Calculated properties

formula; space group; experiment; method; remark; result
Fe2Pt3Al; P4/mmm; -; r²SCAN; the magnetic order is undecided; "site magnetic moment (max.) 3.31 Bohr magnetons; Js 0.99 T; absolute DOS spin polarization at EF 40 %; magnetic energy difference ΔE = E_other − EFM (lowest-energy other order) -1 meV per magnetic atom"
Nb2Cu3O8; P-1; ordered moment = 0.89 μB (for Cu, the larger of two copper sites' moments, at 1.6 K, by neutron diffraction, on a powder); r²SCAN; -; "site magnetic moment (max.) 0.66 Bohr magnetons; Js 0.00 T; magnetic energy difference ΔE = E_other − EFM (lowest-energy other order) -11 meV per magnetic atom"
CrFeMnLaN4; P2_1/c; -; r²SCAN; -; "site magnetic moment (max.) 2.90 Bohr magnetons; Js 0.00 T; absolute DOS spin polarization at EF 0.00 %"
Sc3ZrN; P2/m; -; r²SCAN; the magnetic order is undecided; "site magnetic moment (max.) 0.47 Bohr magnetons; Js 0.12 T; absolute DOS spin polarization at EF 12 %; magnetic energy difference ΔE = E_other − EFM (lowest-energy other order) 0.0 meV per magnetic atom"
MnFe2O4; P4122; "MnFe2O4 (Fd-3m): saturation magnetisation = 0.49 T (298 K); MnFe2O4 (spinel, Fd-3m): ordered moment = 4.6 μB (for Mn, 4.2 K, tetrahedral A-site average, about 81% Mn, rest Fe, neutron diffraction)"; r2SCAN+U; -; "site magnetic moment (max.) 4.12 Bohr magnetons; Js 0.76 T; magnetic energy difference ΔE = E_other − EFM (lowest-energy other order) -269.3 meV per magnetic atom"
Ru2Bi2O7; Fd-3m; -; r²SCAN; -; "site magnetic moment (max.) 0.97 Bohr magnetons; Js 0.00 T; absolute DOS spin polarization at EF 0.00 %; magnetic energy difference ΔE = E_other − EFM (lowest-energy other order) -79 meV per magnetic atom"
Sn2Mn; I4/mcm; ordered moment = 2.33 μB (for Mn, neutron diffraction); r²SCAN; -; "site magnetic moment (max.) 3.60 Bohr magnetons; Js 0.00 T; absolute DOS spin polarization at EF 0.00 %; magnetic energy difference ΔE = E_other − EFM (lowest-energy other order) -74 meV per magnetic atom"
OsGd3; Pnma; -; r²SCAN; the magnetic order is undecided; "site magnetic moment (max.) 7.16 Bohr magnetons; Js 0.00 T; absolute DOS spin polarization at EF 0.00 %; magnetic energy difference ΔE = E_other − EFM (lowest-energy other order) -9 meV per magnetic atom"
Cr8O21; P-1; -; r²SCAN; -; "site magnetic moment (max.) 2.17 Bohr magnetons; Js 0.00 T; magnetic energy difference ΔE = E_other − EFM (lowest-energy other order) -27 meV per magnetic atom"
HfMnLaO5; P2_1; -; r2SCAN+U; -; site magnetic moment (max.) 3.35 Bohr magnetons
Co2Mg3Dy4; P2/m; -; r²SCAN; 4f moments left out; "site magnetic moment (max.) 1.21 Bohr magnetons; Js 0.00 T; absolute DOS spin polarization at EF 0.00 %; magnetic energy difference ΔE = E_other − EFM (lowest-energy other order) -6 meV per magnetic atom"
Ga2Fe3Hf3Ge; P-62m; -; r²SCAN; -; "site magnetic moment (max.) 2.39 Bohr magnetons; Js 0.00 T; absolute DOS spin polarization at EF 0.00 %; magnetic energy difference ΔE = E_other − EFM (lowest-energy other order) -30 meV per magnetic atom"
Ga2Co5La2; R-3m; -; r²SCAN; -; "site magnetic moment (max.) 1.82 Bohr magnetons; Js 0.19 T; absolute DOS spin polarization at EF 44 %"
TiVO4; Cmmm; -; r2SCAN+U; -; "site magnetic moment (max.) 0.83 Bohr magnetons; Js 0.00 T; magnetic energy difference ΔE = E_other − EFM (lowest-energy other order) -2 meV per magnetic atom"
BeHf2B; Amm2; -; r²SCAN; the magnetic order is undecided; "site magnetic moment (max.) 0.06 Bohr magnetons; Js 0.06 T; absolute DOS spin polarization at EF 17 %; magnetic energy difference ΔE = E_other − EFM (lowest-energy other order) 3 meV per magnetic atom"
VCr2O6; P4_2/mnm; -; r²SCAN; -; "site magnetic moment (max.) 2.01 Bohr magnetons; Js 0.68 T; absolute DOS spin polarization at EF 100 %; magnetic energy difference ΔE = E_other − EFM (lowest-energy other order) 51 meV per magnetic atom"
Ti2CaO4; I4_122; -; r²SCAN; the magnetic order is undecided; "site magnetic moment (max.) 0.59 Bohr magnetons; Js 0.00 T"
NiRhF6; R-3; -; r2SCAN+U; -; "site magnetic moment (max.) 1.76 Bohr magnetons; Js 0.37 T; magnetic energy difference ΔE = E_other − EFM (lowest-energy other order) 5 meV per magnetic atom"
Fe6Ge2B; P-62m; -; r²SCAN; -; "site magnetic moment (max.) 2.51 Bohr magnetons; Js 1.56 T; absolute DOS spin polarization at EF 72 %; magnetic energy difference ΔE = E_other − EFM (lowest-energy other order) 38 meV per magnetic atom"